First-principles data

r2SCAN + spin-orbit coupling run on Al₂Ni₉Zr (#123) finished: spin magnetisation = 0.13 T
r2SCAN + spin-orbit coupling run on Cr₂MgO₁₀P₂ (#2) finished: spin magnetisation = 0.29 T
r2SCAN + spin-orbit coupling run on CoMgNi (#74) finished: spin magnetisation = 0.62 T
r2SCAN + spin-orbit coupling run on CuNiPt₂ (#166) finished: spin magnetisation = 0.26 T
r2SCAN + spin-orbit coupling run on B₂CoFeHf (#119) finished: spin magnetisation = 0.71 T
r2SCAN + spin-orbit coupling run on FeSb₂Zr₅ (#140) finished: spin magnetisation = 0.19 T
r2SCAN + spin-orbit coupling run on CoGeY₂ (#38) finished: spin magnetisation = 0.12 T
r2SCAN + spin-orbit coupling run on Co₃Ni₁₂Pt (#123) finished: spin magnetisation = 1.00 T
r2SCAN + spin-orbit coupling run on CCoHfRu₂ (#123) finished: spin magnetisation = 0.21 T
r2SCAN + spin-orbit coupling run on VFeNiSi (F-43m) finished: spin magnetisation = 0.21 T
r2SCAN + spin-orbit coupling run on BaNiAs (P63/mmc) finished: spin magnetisation = 0.05 T
r2SCAN + spin-orbit coupling run on CrGaO₆Ta (#102) finished: spin magnetisation = 0.25 T
r2SCAN + spin-orbit coupling run on HfPt₆Rh (#123) finished: spin magnetisation = 0.19 T
r2SCAN + spin-orbit coupling run on CrRh₉V₂ (#123) finished: spin magnetisation = 0.13 T
r2SCAN + spin-orbit coupling run on Mn3Ir (P4/mmm) finished: spin magnetisation = 0.92 T
r2SCAN + spin-orbit coupling run on Ag₃FeSc₄ (#123) finished: spin magnetisation = 0.09 T
r2SCAN + spin-orbit coupling run on MnTaTe₄ (#10) finished: spin magnetisation = 0.28 T
r2SCAN + spin-orbit coupling run on Fe₂Pd₈Pt (#12) finished: spin magnetisation = 0.71 T
r2SCAN + spin-orbit coupling run on CoFe₂Rh (#123) finished: spin magnetisation = 2.15 T
r2SCAN + spin-orbit coupling run on AuMn₃Ti₄ (#123) finished: spin magnetisation = 0.16 T
r2SCAN + spin-orbit coupling run on CoPd3 (P4/mmm) finished: spin magnetisation = 0.63 T; vs expt.: CoPd3 (alloy, Fm-3m): saturation moment per atom 0.85 μB (magnetic induction)
r2SCAN + spin-orbit coupling run on Fe₃NiY₂ (#166) finished: spin magnetisation = 0.75 T
r2SCAN + spin-orbit coupling run on Fe₄MnMo (#216) finished: spin magnetisation = 1.85 T
r2SCAN + spin-orbit coupling run on FeRh₂W (#123) finished: spin magnetisation = 0.41 T